Computed values

When tetragonal BaReIr₅P₂ (No. 123) is calculated with r2SCAN, the ΔE_f is -0.64 eV atom⁻¹. When monoclinic Lu₂TaReN₆ (No. 7) is calculated with HSE06, the calculated minimum direct band gap is 1.69 eV and the calculated energy gap including spin-orbit interaction is 1.60 eV. We ran r2SCAN on orthorhombic CsY₂F₇ (No. 65) and found that its D_calc is 4.16 g cm⁻³, its E_hull (compound itself excluded from the hull) is 10 meV atom⁻¹ and its atomisation energy per atom is 5.70 eV atom⁻¹. We ran PBEsol on tetragonal vanadium diantimonide (VSb₂) (No. 140) and found that its ΔE_f is -0.13 eV atom⁻¹. When scacchite (manganese(II) chloride) (No. 166) (double counting: following, kelvin: 600) is calculated with PBEsol+DMFT at 600 K, paramagnetic, the paramagnetic DFT+DMFT gap is 5.3 eV, the maximum persistent local magnetic moment along one axis in the paramagnetic state (DMFT) is 4.9 Bohr magnetons and the maximum DMFT instantaneous local moment √⟨m_z²⟩ is 4.88 Bohr magnetons. We ran RPBE on the Ru(0001)-supported Pt layer and found that its normalized first moment of the d-projected DOS is -2.57 eV, its lowest energy of exchange with the subsurface layer is 0.93 eV and its height of OH above the scaling line is 0.05 eV. As measured, unstrained SnS2 (CdI2 type, berndtite, P-3m1) has a band gap of 2.2 eV. We ran PBE+D3(BJ) on berndtite (tin disulfide) (No. 164) (+0.5% biaxial strain in the (0001) plane) and found that its calculated bandgap is 1.12 eV. When trigonal NaCuCdSe₂ (No. 156) is calculated with r2SCAN, the D_calc is 5.21 g cm⁻³, the E_hull (compound itself excluded from the hull) is 25 meV atom⁻¹ and the atomisation energy per atom is 2.96 eV atom⁻¹. In experiments on unstrained KZnAs (P63/mmc), the volume is 26.43 Å³/atom (diffraction). We ran PET-OMat-S (machine-learned potential) on hexagonal KZnAs (No. 194) (+1% uniaxial strain along [0001]) and found that its average volume per atom is 27.7 Å3/atom. We ran r2SCAN+rVV10 on RbBrF (R-3m) and found that its ΔE_f is -1.92 eV atom⁻¹. When HgMn2O4 (I41/amd) is calculated with r2SCAN+U, the highest magnetic moment on any atom is 3.36 Bohr magnetons and the magnetisation μ_0M is 0.00 T. We ran PBE+D3(BJ) on a sheet of Ce2TeI2 and found that its average DOS within approximately ±0.2 eV of the Fermi level is 2.595 states/eV per atom, its spin polarization around the Fermi energy is 81.08 % and its maximum atom-resolved spin moment is 1.036 Bohr magnetons. We ran r2SCAN+rVV10 on Ba4OCl6 (P63mc) and found that its net spin moment is 0.00 μB/atom. When tetragonal TaNbRu₂ (No. 123) is calculated with MACE-MPA-0 (machine-learned potential), the lowest zone-centre optic mode frequency (negative when imaginary) is 74.56 1/cm. When rhombohedral SnP₂S₆ (No. 146) is calculated with r2SCAN+rVV10, the D_calc is 3.04 g cm⁻³, the E_hull (compound itself excluded from the hull) is -48 meV atom⁻¹ and the atomisation energy per atom is 3.60 eV atom⁻¹. When hexagonal PrBeB (No. 194) is calculated with PBE (remark: 4f moments left out), the net spin moment is 0.00 μB/atom. When tetragonal Ac₂Pt₂Pb (No. 127) is calculated with PBE, the D_calc is 12.54 g cm⁻³, the E_hull (compound itself excluded from the hull) is -66 meV atom⁻¹, the atomisation energy per atom is 5.25 eV atom⁻¹ and the DOS at E_F is 0.50 per eV per atom. When a (0001) film of SiO2 (about 9 Å thick, with Se for the outermost O) is calculated with revTPSS, the E_vac − E_VBM is 6.56 eV. When triclinic PHCl₂ (No. 2) is calculated with r2SCAN+D4, the D_calc is 1.88 g cm⁻³ and the E_hull (compound itself excluded from the hull) is 67 meV atom⁻¹. We ran r2SCAN on orthorhombic TaOs₂B (No. 63) and found that its ΔE_f is -0.33 eV atom⁻¹. When Li substituting for Ni (9-fold site) in YNiAl (P31m) (1 in 9) is calculated with PBEsol, the ΔE_sub is 1.32 eV. When triclinic TlVTeO₅ (No. 1) is calculated with r2SCAN, the ΔE_f is -1.68 eV atom⁻¹. When rhombohedral K₄MgTe₃O₁₂ (No. 166) is calculated with DD-r2SCANH with spin-orbit coupling, the calculated bandgap is 4.89 eV. Experimentally, unstrained SiC (F-43m) has a volume of 10.35 Å³/atom (diffraction). When 3C-silicon carbide (+1% biaxial strain in the (110) plane) is calculated with MEAM (force field), the average volume per atom is 10.5 Å3/atom. We ran r2SCAN+U on MgMn2TiO6 (R3) and found that its average volume per atom is 10.3 Å3/atom. We ran PBEsol on InBP2 (P3m1) and found that its average DOS within approximately ±0.2 eV of the Fermi level is 0.142 states/eV per atom, its Hill shear modulus is 42.83 GPa, its VRH-averaged elastic modulus E is 110.5 GPa, its elastic stiffness c11 is 123.2 GPa, its elastic stiffness c12 is 53.24 GPa and its elastic stiffness c13 is 54.51 GPa. When tetragonal CsKMg₂F₆ (No. 123) is calculated with HSE06, the calculated bandgap is 9.30 eV. When cubic Cs₂LiLuI₆ (No. 225) is calculated with r2SCAN, the shear modulus μ is 8 GPa and the Young's modulus is 21 GPa. Experiment gives PbS (Fm-3m) a volume of 26.06 Å³/atom (250 K, diffraction). We ran r2SCAN on B1 lead sulfide and found that its average volume per atom is 26.6 Å3/atom. When Li2Se (Fm-3m) at ambient pressure is measured, the volume is 18.05 Å³/atom (diffraction). We ran PET-OMAD-S (machine-learned potential) on antifluorite lithium selenide (at 3 GPa) and found that its average volume per atom is 16.2 Å3/atom. We ran r2SCAN on monoclinic U₂Ta₆N₉ (No. 12) and found that its highest magnetic moment on any atom is 1.27 Bohr magnetons, its magnetisation μ_0M is 0.18 T and its abs((N_↑ − N_↓)/(N_↑ + N_↓)) at E_F is 88 %. When the tetragonal ErPt₂Si₂(1 1 2) surface (No. 139) is calculated with r2SCAN, the work function φ is 4.48 eV.